Computed values

RPBE predicts that Y2O2S (P-3m1) (on the lattice of La2O2S) has a calculated band gap of 2.56 eV. Measurements on unstrained Y2O2S (P-3m1) find a band gap of 4.8 eV.